Computed values

With EAM (force field), we obtain for A15 Ta3Au a mean atomic volume of 18.9 A^3/atom. In experiments on it, the volume is 17.78 Å³/atom (diffraction).
With HSE06, we obtain for RbMoSbO6 (Ima2) a computed E_g of 3.91 eV.
With r²SCAN, we obtain for CaAuGe (#187) a computed E_g of 0.00 eV.
With PBE, we obtain for ZnSe (P63/mmc) (remark: doubtful) an average DOS within approximately ±0.2 eV of the Fermi level of 0.089 states/eV per atom.
Calculations on BaPb2F6 (#159) with HSEsol yield a formation energy per atom of -2.92 eV per atom.
Calculations on tetragonal Cr5Si3 with PBE yield a mean atomic volume of 11.8 A^3/atom. Measurements on it find a volume of 12.18 Å³/atom (diffraction).
Calculations on RaPtI6 (#15) with r2SCAN+rVV10 yield a density of 6.61 g/cm^3, a signed distance to the hull of all other phases (positive above) of 2 meV per atom and a crystal binding energy relative to isolated atoms of 2.94 eV per atom.
Calculations on barium hexafluoridoplatinate(IV) (#148) (temperature: 300) with r²SCAN yield a four-phonon (4ph) share of scattering among the phonons responsible for heat transport at 300 K from the Peierls–Boltzmann equation in r2SCAN of 15 % and a phonon mean free path at 50% cumulative lattice thermal conductivity at 300 K (BTE, r2SCAN) of 11.3 nm.
Calculations on K2TlBiCl6 (#225) with r2SCAN+rVV10 yield a mean atomic volume of 35.8 A^3/atom.
With PBEsol, harmonic, we obtain for Ni2InSbO6 (#146) an upper edge of the PBEsol phonon spectrum of 628 1/cm, a GGA-PBEsol frequency of the leading phonon instability (negative, 0 if absent) of 0 1/cm and a lowest Γ-point optical phonon frequency (PBEsol, negative if imaginary) of 147 1/cm.
Calculations on ThVN3 (#161) with HSE06 yield a computed direct gap E_g^dir of 2.13 eV.
With r2SCAN+U, we obtain for Fe2SiO6 (#149) a maximum atomic magnetic moment μ_max of 4.05 μB, a saturation magnetisation μ_0M_s of 0.00 T and an energy of the lowest non-ferromagnetic order relative to the ferromagnetic state of -33 meV per magnetic atom.
With PBE+D3(BJ), we obtain for TiSnF8 (#65) a static dielectric constant ε_0 of 18.9.
With r²SCAN, we obtain for cuprous mercuric iodide (#115) a mean atomic volume of 34.1 A^3/atom. As measured, Cu2HgI4 (I-42m) has a volume of 32.45 Å³/atom (diffraction).
Calculations on ordered ZnS0.5Te0.5 (#156) with r²SCAN yield an electron effective mass m* of 0.18 m0.
Calculations on MgAu (#129) with MACE-MPA-0 (machine-learned potential) yield a mean atomic volume of 19.0 A^3/atom. Experimentally, MgAu (Pm-3m) has a volume of 17.48 Å³/atom (diffraction).
Calculations on RaHI (#129) with r²SCAN yield an ε_∞ (r2SCAN) of 4.08.
Calculations on V2N (Pnnm) with PBE yield a magnetic moment per atom of 0.00 μB/atom.
Calculations on Y5Ru2Ge (#140) with PBEsol yield a formation energy per atom of -0.45 eV per atom.
With r2SCAN+D3(BJ), we obtain for ordered AlP0.25As0.75 (#121) a computed smallest direct gap of 1.810 eV.
Calculations on AlBP2 (#115) (-0.75% biaxial strain in the (110) plane) with PET-OMat-S (machine-learned potential) yield a wavenumber of the lowest-lying optical phonon at the Brillouin zone centre (negative if imaginary) of 199.9 1/cm.
With r²SCAN, we obtain for HfNi4Cd (#216) a magnetic moment per atom of 0.00 μB/atom.
Calculations on GeAs2Te4 (#166) with HSE06 yield a computed direct gap E_g^dir of 0.59 eV.
Calculations on Ga3AsS3 (#38) with r²SCAN yield a density of 4.01 g/cm^3, a signed distance to the hull of all other phases (positive above) of 18 meV per atom and a crystal binding energy relative to isolated atoms of 3.59 eV per atom.